DFT results

La2RhCu3Sb4 (P-4m2) / r²SCAN / electrons per atom (filled shells, La 5d) 2.2 / band centre from the Fermi level (filled shells, La 5d) -2.69 eV / electrons per atom (filled shells, La 4f) 0.2 / band centre from the Fermi level (filled shells, La 4f) -1.66 eV / electrons per atom (filled shells, Rh 4d) 8.5 / band centre from the Fermi level (filled shells, Rh 4d) -2.22 eV
rhombohedral SrAl$_2$Sb$_2$O$_7$ (R32), Te-on-Sb substitution (Te$_\text{Sb}$) / r2SCAN with HSE06 band edges / zero phonon line (hole capture at charge 0) 3.16 eV / relaxation energy (hole capture at charge 0) 1.21 eV / mean phonon energy (hole capture at charge 0) 56 meV / lower bound on the Huang Rhys factor (hole capture at charge 0) 21.5 / classical barrier to nonradiative capture (hole capture at charge 0) 0.79 eV / emission peak if radiative (hole capture at charge 0) 1.96 eV
monoclinic V$_2$Pt$_2$S$_6$TeSe (Cm) / rVV10 / lowest optical phonon at the zone centre (negative if imaginary) 83.07 cm⁻¹
Ga2SbS4 (I4/m) / r²SCAN / calculated band gap 0.0 eV
ZnCr2(PO4)2 (C2/c) / r2SCAN+U / formation energy -2.2 eV per atom
hexagonal PdAu$_3$ (P6$_3$/mmc), Co-on-Pd substitution (Co$_\text{Pd}$), substitution level 1/6 / AM05 (remark: doubtful: it includes the strain energy of another functional's geometry) / substitution energy 1.2 eV
Rb4Ce3US8 (R-3m) / r2SCAN+rVV10 / site moments (Ce) 1.01 μB / site moments (U) 2.61 μB
triclinic Na$_{10}$CaPdSc$_4$In$_2$O$_{16}$ (P$\bar{1}$) / r2SCAN+rVV10 / volume 12 Å³ per atom
orthorhombic Y$_4$RuTe$_3$ (Cmmm) / r2SCAN+rVV10 / width of hyperbolic range 0.03 eV / mean interband ε2 from 800 to 2500 nm 5.7
orthorhombic Cr$_3$P$_2$ (Pnma) / r²SCAN / magnetic moment 0.0 μB per atom
Rb3AgCo2Cl8 (P-3m1) / r2SCAN+U+rVV10 / largest spin moment within a sphere 2.55 μB
Li2USe3 (C2/m, No. 12) / r²SCAN / site moments (U) 2.02 μB
BiSc3S6 (Fdd2) / r2SCAN+rVV10 / calculated band gap 1.7 eV
trigonal KBiCdBr$_6$ (P$\bar{3}$1c) / r2SCAN+rVV10 / mean Bader charge (K) 0.86 e / mean Bader charge (Bi) 1.54 e / mean Bader charge (Cd) 1.10 e / mean Bader charge (Br) -0.58 e
NaCl / G₀W₀@r2SCAN / calculated least direct gap by G0W0 with spin-orbit coupling 8.62 eV / calculated excess of the least direct gap over the band gap by G0W0 with spin-orbit coupling 0.00 eV
h-BN (P63/mmc), interstitial P / r2SCAN+rVV10 with HSE06 band edges / transition level above valence band (-1/-2) 4.95 eV / transition level below conduction band (-1/-2) 0.57 eV
WC-type VN(20$\bar{2}$1) surface / GGA-PBEsol / surface energy 3.4 J/m²
trigonal Ta$_7$Nb$_2$ (P$\bar{3}$m1) / r²SCAN / colour CIELAB (L*) 70 / colour CIELAB (a*) 8 / colour CIELAB (b*) -4 / colour CIELAB (C*) 9
hexagonal SmAuSn (P6$_3$mc), hole-type charge carriers / r2SCAN + SOC (remark: The undoped crystal's own electrons and holes change the coefficient by 10 μV/K or more up to 10²⁰ per cm³ at 300 K, up to 10²⁰ at 600 K and up to 10²⁰ at 900 K, and the second set's often at heavier doping and lower temperature too. Those values, of which some even have their sign reversed, hang on the overlap, and on giving electrons and holes the same relaxation time. r2SCAN can close a real gap. In the DFT code and without spin-orbit coupling, HSE06 gives these bands no gap) / highest power factor over relaxation time (300 K) 0.68 ×10¹⁰ W/(m K² s) / highest power factor over relaxation time (600 K) 1.3 ×10¹⁰ W/(m K² s) / highest power factor over relaxation time (900 K) 4.3 ×10¹⁰ W/(m K² s)
trigonal W$_2$Mo$_2$Se$_3$Te$_5$ (P3m1) / rev-vdW-DF2 / formation energy -0.3 eV per atom
TaVAl2 (P4/mmm) / r²SCAN / bulk modulus 152 GPa
orthorhombic SrNi$_2$Si (Pmmn) / r²SCAN / nearest neighbours (Ni–Si) 2.32 Å / nearest neighbours (Sr–Ni) 3.00 Å
rhombohedral Fe$_3$NiSi$_4$ (R3) / r²SCAN (remark: metallic, and in good metals electrons carry most of the heat) / bulk over shear modulus 1.66 / longitudinal sound speed 7.92 km/s / transverse sound speed 4.58 km/s / mean sound speed 5.09 km/s / Debye temperature 685 K / minimum lattice thermal conductivity 1.9 W/(m K)
rhombohedral CoSc$_7$Cl$_{12}$ (R$\bar{3}$) / HSE06 + SOC (remark: The electrons are so heavy that they may hop rather than move in bands, which the calculation assumes) / undoped conductivity over relaxation time (a, 600 K) 0.036 ×10¹⁸ per Ω m s / undoped conductivity over relaxation time (a, 900 K) 0.32 ×10¹⁸ per Ω m s / undoped conductivity over relaxation time (c, 600 K) 0.026 ×10¹⁸ per Ω m s / undoped conductivity over relaxation time (c, 900 K) 0.23 ×10¹⁸ per Ω m s
Tl2ReCl5F (I4mm) / r2SCAN+rVV10 / nearest neighbours (Re–F) 1.95 Å / nearest neighbours (Re–Cl) 2.34 Å / nearest neighbours (Tl–Cl) 3.37 Å
monoclinic MgBe$_2$Te$_3$ (Cc), Ni-on-Mg substitution (Ni$_\text{Mg}$) / HSE / transition level above valence band (0/-1) 1.30 eV / transition level below conduction band (0/-1) 1.46 eV
monoclinic YBS$_3$O$_{12}$ (C2/c), Zr-on-Y substitution (Zr$_\text{Y}$) / r2SCAN with HSE06 band edges / unpaired electrons (charge +1) 0.00 / unpaired electrons (charge 0) 1
NaAgO2 (Cmcm) / G0W0+BSE / binding energy of the lowest direct exciton 1.380 eV / energy of the lowest bright exciton 2.689 eV
Sr2VO3 (C2/m) / PET-OMat-S (machine-learned potential) / bulk modulus 101 GPa
CsKEu2Bi2 (P4mm) / r2SCAN+rVV10 / site moments (Eu) 6.93 μB
h-ScN / PET-OMAD-S (machine-learned potential) / volume 13 Å³ per atom; vs experimental value: ScN (Fm-3m): volume 11.46 Å³/atom (diffraction)
cobalt triantimonide (110) [Im$\bar{3}$] with an Ag$_3$Sn(001) [Pmmn] overlayer / r2SCAN+rVV10 / shortest distance across 2.46 Å